BaTl$_{2}$Te$_{2}$ in R-3m, temperature: 300 by r²SCAN+rVV10 => κ$_{L}$,c(300 K) from DFT (r2SCAN) + phonon BTE 1.02 W/mK
Sc10O6Se9 in C2/m, temperature: 300 by r²SCAN+rVV10 => κ$_{L}$,c(300 K) from DFT (r2SCAN) + phonon BTE 4.62 W/mK
2H-WS2 in P63/mmc, temperature: 300 by r²SCAN+rVV10 => κ$_{L}$,c(300 K) from DFT (r2SCAN) + phonon BTE 3.90 W/mK [experimental value: thermal conductivity = 2.9 W/(m K) (along c, 295 K, frequency-domain thermoreflectance)]
Bi$_{2}$SnMg$_{4}$Ca in R-3m, temperature: 300 by r²SCAN => κ$_{L}$,c(300 K) from DFT (r2SCAN) + phonon BTE 4.04 W/mK
Al$_{3}$AsSe$_{2}$S in Cm, temperature: 300 by r²SCAN+rVV10 => κ$_{L}$,c(300 K) from DFT (r2SCAN) + phonon BTE 10.32 W/mK
MgCa$_{3}$Te$_{4}$ in R-3m, temperature: 300 by r²SCAN => κ$_{L}$,c(300 K) from DFT (r2SCAN) + phonon BTE 3.62 W/mK
InGa2Se4 in Cc, temperature: 300 by r²SCAN+rVV10 => κ$_{L}$,c(300 K) from DFT (r2SCAN) + phonon BTE 0.39 W/mK
CaSrB$_{12}$O$_{8}$N$_{8}$ in C2, temperature: 300 by r²SCAN => κ$_{L}$,c(300 K) from DFT (r2SCAN) + phonon BTE 2.43 W/mK
Mg$_{7}$Ge$_{2}$Bi$_{2}$ in P-4m2, temperature: 300 by r²SCAN => κ$_{L}$,c(300 K) from DFT (r2SCAN) + phonon BTE 0.96 W/mK
Mg$_{4}$GeN$_{4}$ in P-1, temperature: 300 by r²SCAN => κ$_{L}$,c(300 K) from DFT (r2SCAN) + phonon BTE 13.15 W/mK
Si$_{2}$Te$_{3}$ (silicon telluride) in P1, temperature: 300 by r²SCAN+rVV10 => κ$_{L}$,c(300 K) from DFT (r2SCAN) + phonon BTE 0.89 W/mK
TiPd$_{2}$O$_{6}$ in P2$_{1}$/m, temperature: 300 by r²SCAN => κ$_{L}$,c(300 K) from DFT (r2SCAN) + phonon BTE 7.27 W/mK
W$_{2}$VCsN$_{6}$ in I4$_{1}$/a, temperature: 300 by r²SCAN => κ$_{L}$,c(300 K) from DFT (r2SCAN) + phonon BTE 0.80 W/mK